First-principles data

Ge4Pt3Sr2Zn in P-4m2, no. 115
functional: r²SCAN
volume-normalised absorption cross-section of a small spherical particle in water over 400–700 nm: 26 μm²/μm³
volume-normalised absorption cross-section of a small spherical particle in water over 700–1350 nm: 6.4 μm²/μm³

Ba4CaMg3 in Pmmm, no. 47
functional: r²SCAN
C44: 2.5 GPa
C55: 15.7 GPa
C66: 15.4 GPa

C14 Laves phase Cr2Ti
functional: AM05
volume per atom: 13.0 Å³/atom
experiment: volume 14.05 Å³/atom (diffraction)

Au3Cu in Pmmn
functional: LAK
remark: doubtful: it includes the strain energy of another functional's geometry
formation energy per atom: 0.04 eV/atom
experiment: Au3Cu (phase not stated): formation enthalpy -16.1 kJ/mol (298 K)